First-principles data

Task: estimate the DFT-r2SCAN result for A15 triniobium tin (Nb3Sn).
Answer: energy above the convex hull 0.0 meV per atom, cohesive energy 5.87 eV per atom, density of states at the Fermi level 1.38 per eV per atom, band-structure Sommerfeld coefficient γ_band 13.00 mJ/(mol K²), density ρ 8.84 g/cm3 and formation energy per atom including spin-orbit coupling -0.227 eV per atom
When Nb3Sn (Pm-3n) is measured, the Sommerfeld coefficient is 54 mJ/(mol K²) (0 K, sintered powder, in 52 kG field) and the density is 8.92 g/cm³ (Cr3Si type, from X-ray cell, X-ray density). When NbSn0.3333 (alloy, Pm-3n) is measured, the formation enthalpy is -21.59 kJ/mol, or -0.1678 eV/atom (298 K, Knudsen effusion mass spectrometry at high temperature).

Q: What does DFT-r2SCAN give for monoclinic Fe5Mn7Sc in No. 8?
A: The energy above the convex hull is 69 meV per atom, the cohesive energy is 3.81 eV per atom, the density of states at the Fermi level is 0.59 per eV per atom, the band-structure Sommerfeld coefficient γ_band is 18.2 mJ/(mol K²) and the density ρ is 6.55 g/cm3.

Q: What does r2SCAN+rVV10 give for Cu2SiTe3 in Imm2?
A: The energy above the convex hull is 24 meV per atom, the cohesive energy is 3.52 eV per atom, the density of states at the Fermi level is 0.12 per eV per atom, the band-structure Sommerfeld coefficient γ_band is 1.68 mJ/(mol K²), the density ρ is 5.81 g/cm3 and the formation energy per atom including spin-orbit coupling is -0.080 eV per atom.
In experiments on Cu2SiTe3 (cubic or tetragonal), the density is 5.47 g/cm³ (300 K).

Task: estimate the DFT-r2SCAN result for cubic GaIrLi2 in No. 216.
Answer: energy above the convex hull 0.0 meV per atom, cohesive energy 3.73 eV per atom, density of states at the Fermi level 0.27 per eV per atom, band-structure Sommerfeld coefficient γ_band 2.52 mJ/(mol K²), density ρ 8.74 g/cm3 and formation energy per atom including spin-orbit coupling -0.430 eV per atom